Calculated properties

compound; symmetry; system; functional; remark; result; measured
Hf4NbN5; I4/m; -; r2SCAN meta-GGA; -; volume 11.4 Å³ per atom; -
MnAl6Si2; P-62m; -; WC; -; formation energy -0.08 eV per atom; -
P63/mmc CrSb(10-10) on I4/mcm KN3(112); -; -; r²SCAN+rVV10 with HSE06 band edges; this method failed a lab check: a barrier's change between two metals on one substrate; "electron barrier 2.46 eV; hole barrier 3.06 eV"; -
YNi5Si2; Immm; -; r2SCAN meta-GGA; -; net magnetic moment 0.00 μB per atom; -
amorphous Al56Hf44 oxynitride with 26% N; -; -; r2SCAN meta-GGA; a learned potential made the glass; static dielectric constant 14.701; -
Ba4Mn3O10; Cmce; -; r²SCAN+U; -; "largest atomic moment 2.55 μB; magnetisation 0.00 T; lead of parallel spins over the best other order -20 meV per magnetic atom"; ordered moment = 2.23 μB (orthorhombic, zigzag chains of face-sharing trimers, powder, for Mn, neutron diffraction)
Ca2InGaAs2; P4mm; under 3 GPa pressure; DFT-LDA; -; volume 22.7 Å³ per atom; -
Hg0.375Cd0.625S/Hg0.4375Zn0.5625S0.125Se0.875 on InP(001); -; -; HSE06 + spin-orbit coupling; -; "electron barrier from the first layer into the second 0.122 eV; hole barrier from the first layer into the second -0.470 eV; calculated first layer's gap 1.370 eV; calculated second layer's gap 1.022 eV"; -